Simulation summary

r²SCAN with HSE06 band edges gives the point defect $\mathrm{Si_{B}}$ in Ba$_2$BN$_2$F [Pnma] a number of unpaired electrons (q = +1) of 0.00, a number of unpaired electrons (q = 0) of 1, a number of unpaired electrons (q = -1) of 0.00 and a number of unpaired electrons (q = -2) of 1.

r²SCAN gives Zn$_3$Ag$_7$ [C2/m] a maximum ρλ over the transport axes of 10.6 ×10⁻¹⁶ Ω m².

When AlPO4 (P3121) is measured, the C11 is 64 GPa (berlinite, 298 K, constant electric field), the C12 is 7.2 GPa (experiment quoted from Chang), the C13 is 13.1 GPa (berlinite, single crystal), the C33 is 85.8 GPa (berlinite, single crystal) and the C44 is 43 GPa (berlinite, single crystal). r²SCAN predicts that α-aluminum orthophosphate has an elastic constant C$_{11}$ of 67.7 GPa, an elastic constant C$_{12}$ of 10.7 GPa, an elastic constant C$_{13}$ of 13.3 GPa, an elastic constant C$_{33}$ of 88.6 GPa, an elastic constant C$_{44}$ of 44.0 GPa and an elastic constant C$_{14}$ of 13.1 GPa.

r²SCAN predicts that Cu$_3$IrCa$_2$Ge$_4$ [P-4m2] has a g(E$_F$) of 0.36 per eV per atom.